With HSE06, we obtain for ZrMg₄N₄ [P1̄, triclinic] a theoretical bandgap of 2.41 eV.
Calculations on Ca₆Ge₂NF [Fm3̄m, cubic] with r2SCAN yield a bulk modulus K of 54 GPa.
With r2SCAN+SOC, we obtain for a V_S⁰ center (site 3 of 5) in HgCd₆S₅Se₂ [R3m, rhombohedral] (42-atom cell, chemical potentials of the pure elements) (remark: doubtful: it includes the strain energy of another functional's geometry) an energy of formation of 3.15 eV.
Calculations on Ni₃Co₃Mn [P6₃/m, hexagonal] with MEAM (force field) yield a volume per atom of 11.2 A^3/atom.
Calculations on TiZrB₄ [Immm, orthorhombic] with r2SCAN yield a plasma energy ħω_p of 4.09 eV, a √⟨v_F²⟩ of 7.52 ×10⁵ m/s, a product of resistivity and mean free path of 22.9 ×10⁻¹⁶ Ω m², a minimum plasma energy ħω_p of 4.00 eV, a plasma frequency along the direction where it is highest of 4.17 eV and a resistivity scaling figure of merit ρλ for the best axis of 22.0 ×10⁻¹⁶ Ω m².
Calculations on Sc₂LiO₃ [C2/m, monoclinic] (spin-orbit: if heavy) with anisotropic Eliashberg theory in r2SCAN yield an anisotropic Migdal–Eliashberg critical temperature Tc (r²SCAN, SOC-corrected where applicable) of 13.8 K.
Calculations on HgMg3O4 [P-4m2] with PBEsol (remark: doubtful) yield a mean high-frequency relative permittivity of 4.579 and a direction-averaged n(0) of 2.140.
Calculations on MoNbHf₄C₆ [C2/m, monoclinic] with BEEF-vdW (remark: doubtful: the cell and its end members may not have kept one structure) yield a Hf₂NbC₃–Hf₂MoC₃ mixing energy (P3̄m1 endmembers as reference) of 1.338 meV per atom.
Calculations on UCu₂NaCl₈ [P1̄, triclinic] with HSE06 yield a theoretical lowest direct bandgap of 1.02 eV.
With DD-r2SCANH, we obtain for InCdKCl₆ [P312, trigonal] (at the lattice parameters of RbCdInCl₆) a theoretical Eg^dir of 6.980 eV.
Calculations on UBa₂Na₂O₂S₄ [P1̄, triclinic] with r2SCAN yield a number of 2p electrons per oxygen atom in filled states of 4.6, a centroid of the occupied O 2p PDOS (E_VBM = 0) of -3.72 eV, a number of 3p electrons per sulfur atom in filled states of 5.0 and a centroid of the occupied S 3p PDOS (E_VBM = 0) of -1.05 eV.
Calculations on C₈H₄N₂ [P2₁/c, monoclinic] with HSE06 yield a theoretical bandgap of 4.11 eV.
Calculations on the (100) surface plane of InScN₂ [Pmma, orthorhombic] (11.3-Å-thick slab) with HISS yield a theoretical bandgap of 1.08 eV.
Calculations on dicalcium stannate [I4/mmm, tetragonal] with SevenNet-l3i5 (machine-learned potential) yield a volume per atom of 14.2 A^3/atom. Experimentally, Ca2SnO4 (Pbam) has a volume of 13.02 Å³/atom (diffraction).
Calculations on AuPt₂IrBa₆ [R3, rhombohedral] with r2SCAN yield a shear modulus of 10.4 GPa, a modulus of elasticity in tension of 27.7 GPa, a Poisson's ratio of 0.33, a crystallographic density Dx of 6.75 g/cm3, a K of 27.4 GPa and a universal anisotropy index A^U of 0.23.
Calculations on a S_F center in Ba₃ScCO₃F₇ [Cmcm, orthorhombic] (Wyckoff position 16h (0.12, 0.24, 0.5), at the chemical potential limit most favourable to the defect) with r2SCAN with HSE06 band edges (remark: further charges may be stable) yield a ΔEf(q = 0) with the Fermi energy at the VBM of 2.84 eV and a ΔEf(q = -1) with the Fermi energy at the VBM of 5.56 eV.